crystal; symmetry; case; functional; result; expt.
C7H5Cl2N3; P-1, #2; -; r2SCAN+rVV10; "effective electron mass at 2° to the a direction 3.1 m_e; effective electron mass along a direction 14° from [010] 38 m_e; me* (13° from c*) 48 m_e"; -
Y0.5Ba0.5Si; Cmcm, #63; chemically disordered alloy; DFT (r2SCAN); V/N 26 Å³ per atom; -
LiMo4O6(PO4)4; P-1; -; r2SCAN+U; net magnetic moment μ 0.0 μB per atom; -
cubic Y3Al5O12(110)/orthorhombic BaPbO3(001) stack; -; -; r2SCAN+rVV10; minimum interfacial distance 1.76 Å; -
Bi2Se3; P-421c, #114; -; DFT (r2SCAN); V/N 34 Å³ per atom; Bi2Se3 (R-3m): volume 28.38 Å³/atom (diffraction)
BaZnGa2Sn; Imm2, #44; -; DFT (r2SCAN); DOS(EF) 0.25 per eV per atom; -
Mn4Pd5Cu; Pmmm, #47; -; DFT (r2SCAN); "main component Vzz of the EFG tensor at Cu 1.60 ×10²¹ V/m²; η of the EFG at Cu 0.56; Cu NQCC (absolute value) 8.49 MHz; highest zero-field quadrupole resonance frequency of the Cu nuclei 4.46 MHz"; -
KZn4SbO7; P63mc, #186; calculated at 300 K; DFT (r2SCAN); "κL 4.7 W/m·K; lattice thermal conductivity without isotope scattering 4.7 W/m·K; κph with boundary scattering for 100 nm grains 3.4 W/m·K; lattice thermal diffusivity αL 1.8 mm²/s; isochoric volumetric heat capacity 2.63 MJ/(m³ K); heat-capacity-weighted phonon–phonon linewidth in per cent of frequency 2.2"; -
CrRh2Cu; P4/mmm, #123; -; DFT (r2SCAN); "log-log slope of magnetic moment versus volume 1.41; bulk modulus of elasticity 201 GPa"; -
ScCoIn; Cmcm; -; DFT (r2SCAN); "saturation magnetization 0.26 T; P(EF) 48 %"; -
Ca3In4Sn; Cmcm; -; DFT (r2SCAN); "plasma energy ħω_p 2.35 eV; rms band velocity at the Fermi level 4.08 ×10⁵ m/s; resistivity–mean free path product (ρλ) 42.7 ×10⁻¹⁶ Ω m²; lowest free-carrier plasma energy 1.88 eV; ħω_p (max) 3.01 eV; ρλ product along the best axis 31.0 ×10⁻¹⁶ Ω m²"; -
CuVS3; Pmn21; -; HSE06 with spin-orbit coupling; "difference between the direct and fundamental band gaps (HSE06+SOC) 0.36 eV; spin–orbit lowering of the HSE06 gap Eg 0.01 eV"; -